With PET-OMAD-S (machine-learned potential), we obtain for B2 RuAl (Pm-3m) (at 6 GPa) a mean coefficient of linear thermal expansion at T = 300 K of 7.490 ppm/°C, a mean Gruneisen parameter ⟨γ⟩ (300 K) of 1.825, a Cp (300 K) of 44.38 J/(mol K) and a standard entropy at 298.15 K of 48.96 J/(mol K).
Calculations on body-centered cubic Na with DFT (PBEsol) (remark: doubtful) yield a mean coefficient of linear thermal expansion at T = 300 K of 63.65 ppm/°C, a mean Gruneisen parameter ⟨γ⟩ (300 K) of 1.304, a Cp (300 K) of 26.73 J/(mol K) and a standard entropy at 298.15 K of 49.10 J/(mol K). Measurements on it find a linear thermal expansion coefficient of 70.6 10⁻⁶/K (bcc), a Grüneisen parameter of 1.25 (293 K, from expansion), a heat capacity of 28.4 J/(mol K) (293 K) and a standard entropy of 51.3 J/(mol K) (298.15 K, evaluated compilation).
With PET-OMAD-S (machine-learned potential), we obtain for Mg4AgAu3Sb4 (P-43m, #215) a mean coefficient of linear thermal expansion at T = 300 K of 18.07 ppm/°C, a mean Gruneisen parameter ⟨γ⟩ (300 K) of 2.073, a Cp (300 K) of 297.6 J/(mol K) and a standard entropy at 298.15 K of 484.3 J/(mol K).
With DFT (PBEsol), we obtain for Cu3Pt (Pm-3m) a mean coefficient of linear thermal expansion at T = 300 K of 11.34 ppm/°C, a mean Gruneisen parameter ⟨γ⟩ (300 K) of 2.099, a Cp (300 K) of 97.64 J/(mol K) and a standard entropy at 298.15 K of 135.04 J/(mol K).
With PET-OMAD-S (machine-learned potential), we obtain for Y4Sb3P (Pm-3m) a mean coefficient of linear thermal expansion at T = 300 K of 15.14 ppm/°C, a mean Gruneisen parameter ⟨γ⟩ (300 K) of 2.043, a Cp (300 K) of 196.96 J/(mol K) and a standard entropy at 298.15 K of 303.84 J/(mol K).
Calculations on half-Heusler HfNiSn (F-43m) with PET-OMAD-S (machine-learned potential) yield a mean coefficient of linear thermal expansion at T = 300 K of 8.402 ppm/°C, a mean Gruneisen parameter ⟨γ⟩ (300 K) of 1.465, a Cp (300 K) of 71.70 J/(mol K) and a standard entropy at 298.15 K of 101.79 J/(mol K).
Calculations on fcc Hf with PET-OMAD-S (machine-learned potential) yield a mean coefficient of linear thermal expansion at T = 300 K of 2.336 ppm/°C, a mean Gruneisen parameter ⟨γ⟩ (300 K) of 0.408, a Cp (300 K) of 24.67 J/(mol K) and a standard entropy at 298.15 K of 51.16 J/(mol K). As measured, Hf (P63/mmc) has a linear thermal expansion coefficient of 5.9 10⁻⁶/K (polycrystal, 298 K, CRC Handbook value) and a Grüneisen parameter of 0.98. As measured, Hf (hexagonal, P63/mmc) has a heat capacity of 25.73 J/(mol K) and a standard entropy of 10.41 cal/(mol K) (298 K).
Calculations on CsCl-type RhY with DFT-LDA yield a mean coefficient of linear thermal expansion at T = 300 K of 9.045 ppm/°C, a mean Gruneisen parameter ⟨γ⟩ (300 K) of 1.662, a Cp (300 K) of 49.42 J/(mol K) and a standard entropy at 298.15 K of 77.30 J/(mol K).
With PET-OMAD-S (machine-learned potential), we obtain for rocksalt CaSe a mean coefficient of linear thermal expansion at T = 300 K of 15.24 ppm/°C, a mean Gruneisen parameter ⟨γ⟩ (300 K) of 1.414, a Cp (300 K) of 48.58 J/(mol K) and a standard entropy at 298.15 K of 70.80 J/(mol K). As measured, CaSe (Fm-3m) has a heat capacity of 48.1 J/(mol K) (B1, 298.15 K) and a standard entropy of 67 J/(mol K) (B1, 298.15 K).
With DFT (PBEsol), we obtain for Y2PS (P4/mmm, #123) a mean coefficient of linear thermal expansion at T = 300 K of 9.671 ppm/°C, a mean Gruneisen parameter ⟨γ⟩ (300 K) of 1.585, a Cp (300 K) of 92.96 J/(mol K) and a standard entropy at 298.15 K of 111.88 J/(mol K).
With DFT (PBEsol), we obtain for alpha-Mg a mean coefficient of linear thermal expansion at T = 300 K of 23.04 ppm/°C, a mean Gruneisen parameter ⟨γ⟩ (300 K) of 1.498, a Cp (300 K) of 24.49 J/(mol K) and a standard entropy at 298.15 K of 31.56 J/(mol K). In the lab, it shows a linear thermal expansion coefficient of 27.1 10⁻⁶/K (hcp, 293 to 473 K), a Grüneisen parameter of 1.42, a heat capacity of 24.89 J/(mol K) (near room temperature) and a standard entropy of 32.7 J/(mol K) (298.15 K, evaluated compilation).
Calculations on MgAgSb (F-43m, #216) with PET-OMAD-S (machine-learned potential) yield a mean coefficient of linear thermal expansion at T = 300 K of 19.78 ppm/°C, a mean Gruneisen parameter ⟨γ⟩ (300 K) of 2.076, a Cp (300 K) of 74.76 J/(mol K) and a standard entropy at 298.15 K of 121.50 J/(mol K). When MgAgSb (F-43m) is measured, the linear thermal expansion coefficient is 21 10⁻⁶/K (300 to 693 K, high-temperature powder X-ray diffraction).